SnGa5La3O14 (space group #150), V_O, on the 6g position, fractional coordinates 0.08, 0.23, 0.76; HSE (remark: further charges may be stable; By its imaginary polar vibration the perfect crystal would distort at 0 K, and these numbers are for the undistorted form); transition level above valence band (+2/0) 3.09 eV; transition level below conduction band (+2/0) 2.09 eV
GeAs2-type silicon diphosphide; HSE; theoretical band gap 1.9 eV [measured: optical gap 1.89 eV (300 K, optical absorption)]
chalcopyrite-type zinc germanium phosphide, start: r²SCAN; G0W0@r2SCAN; least direct gap by G0W0 from r2SCAN 2.09 eV; excess of the least direct gap over the band gap by G0W0 from r2SCAN 0.08 eV [measured: smallest direct gap 2.37 eV (chalcopyrite, 298 K)]
Al2Cu2Te3S (space group #5), Cu_Al, growth conditions most conducive to defect formation; r2SCAN+rVV10 with HSE06 band edges (remark: further charges may be stable); formation energy with Fermi level in mid gap 0.24 eV
pentacopper silicide (space group #65); r²SCAN; plasma frequency 7.77 eV; rms Fermi velocity 9.63 ×10⁵ m/s; resistivity times mean free path 8.06 ×10⁻¹⁶ Ω m²; lowest plasma frequency 7.41 eV; highest plasma frequency 8.23 eV; resistivity times mean free path along best axis 7.20 ×10⁻¹⁶ Ω m²
tetragonal germanium dioxide, uniaxial [100] strain of +0.5%; rigid-ion Morse (force field); volume 9 Å³ per atom [measured: unstrained GeO2 (P42/mnm): volume 9.20 Å³/atom (diffraction)]
SrIn2 (space group P63/mmc), holes; HSE06 with spin–orbit coupling; highest power factor over relaxation time (300 K) 1.7 ×10¹⁰ W/(m K² s); highest power factor over relaxation time (600 K) 6.4 ×10¹⁰ W/(m K² s); highest power factor over relaxation time (900 K) 12 ×10¹⁰ W/(m K² s)
SnSi3 (space group C2/m); r²SCAN; lowest optical phonon at the zone centre (negative if imaginary) 65.39 cm⁻¹; mean lattice thermal conductivity at 300 K 35.70 W/(m K); mean lattice thermal conductivity at 300 K with a single isotope of each element 38.67 W/(m K)
Bi2Cu2InO4Te2 (space group I4/mmm); r2SCAN+rVV10; plasma frequency 2.72 eV; rms Fermi velocity 5.49 ×10⁵ m/s; resistivity times mean free path 38.2 ×10⁻¹⁶ Ω m²; lowest plasma frequency 0.50 eV; highest plasma frequency 3.31 eV; resistivity times mean free path along best axis 26.0 ×10⁻¹⁶ Ω m²
BeGeP2 (space group I-42d), (110) surface, ending in P over BeGe; r²SCAN; surface energy 1.1 J/m²
hexagonal Fe17Y2 (space group #194); r²SCAN; mean Bader charge (Y) 1.66 e; mean Bader charge (Fe) -0.20 e
Mg3SeS2 (space group #71), V_Mg, 2a position with (x, y, z) = (0, 0, 0); r2SCAN with HSE06 band edges (remark: further charges may be stable); transition level above valence band (-1/-2) 0.90 eV; transition level below conduction band (-1/-2) 2.32 eV
Ti2CrTe6 (space group #12); r2SCAN+rVV10; elastic constant (C11) 40.3 GPa; elastic constant (C12) 25.1 GPa; elastic constant (C13) 19.9 GPa; elastic constant (C22) 84.1 GPa; elastic constant (C23) 15.0 GPa; elastic constant (C33) 76.2 GPa
BeAl2Po4 (space group I-4); r2SCAN shifted to the HSE06 gap with spin–orbit coupling; theoretical onset above band gap 0.14 eV; onset of direct absorption at 10 per μm 1.96 eV; direct absorption at 589 nm 17 per μm; efficiency of an ideal solar cell 0.5 μm thick by direct absorption 24.3 %
Cr2CeSi2C (space group #123), without spin polarization; r²SCAN; bulk modulus 184 GPa
SnMo6Si (space group #123); LDA (remark: doubtful: it includes the strain energy of another functional's geometry); energy of formation 0.1 eV per atom
Cu6Pd12Ta (space group #148); r²SCAN; field gradient Vzz (Ta) -3.36 ×10²¹ V/m²; field gradient's asymmetry (Ta) 0.00; quadrupole coupling size (Ta) 257 MHz; highest NQR line (Ta) 55.2 MHz; field gradient Vzz (Cu) 0.81 ×10²¹ V/m²; field gradient's asymmetry (Cu) 0.63
Ga3Au4AgCa2 (space group #115); r²SCAN; mean Bader basin volume (Ca) 14.6 Å³; mean Bader basin volume (Ag) 20.5 Å³; mean Bader basin volume (Au) 26.6 Å³; mean Bader basin volume (Ga) 16.9 Å³
LiCo2Ge (space group Fm-3m); r²SCAN; unscreened plasma energy of free electrons 4.56 eV; lowest plasmon 19.19 eV; plasmonic quality −ε1/ε2 at 633 nm 0.24; sunlight absorbed by an opaque piece 42 %; daylight through a 10 nm film 30 %; mean interband ε2 from 800 to 2500 nm 30
MgKCsH4 (space group #63); r2SCAN with spin–orbit coupling; valence spin splitting 0.00 meV; valence spin splitting coefficient α 0.00 eV Å; conduction spin splitting 0.00 meV; conduction spin splitting coefficient α 0.00 eV Å
Bi3NF6 (space group #57); r2SCAN shifted to the HSE06 gap with spin–orbit coupling; refractive index at 589 nm (along a) 2.07; refractive index at 589 nm (along b) 2.18; refractive index at 589 nm (along c) 2.05
Y5AgSe8 (space group F-43m); r2SCAN+rVV10 and r2SCAN; strongest Raman line 122 cm-1; strongest Raman line percent of area 25; strongest Raman line efficiency 600 ×10⁻⁹ per cm per sr; total Raman efficiency 2400 ×10⁻⁹ per cm per sr; mean electronic permittivity 6.04
LaBiCu2O2S2 (space group P4mm), F on O's site; r2SCAN with HSE06 band edges (remark: further charges may be stable); transition level above valence band (+1/0) 1.42 eV; transition level below conduction band (+1/0) 0.00 eV
AlB2-type magnesium diboride (space group #191); r2SCAN with spin–orbit coupling (remark: The undoped crystal's own electrons and holes change the coefficient by 10 μV/K or more up to 10²¹ per cm³ at 300 K, up to 10²¹ at 600 K and up to 10²¹ at 900 K, and the second set's often at heavier doping and lower temperature too. Those values hang on the overlap, and on giving electrons and holes the same relaxation time. r2SCAN can close a real gap. HSE06 gives these bands no gap); undoped conductivity over relaxation time (a, 300 K) 1100 ×10¹⁸ per Ω m s; undoped conductivity over relaxation time (a, 600 K) 1100 ×10¹⁸ per Ω m s; undoped conductivity over relaxation time (a, 900 K) 1100 ×10¹⁸ per Ω m s; undoped conductivity over relaxation time (c, 300 K) 930 ×10¹⁸ per Ω m s; undoped conductivity over relaxation time (c, 600 K) 930 ×10¹⁸ per Ω m s; undoped conductivity over relaxation time (c, 900 K) 930 ×10¹⁸ per Ω m s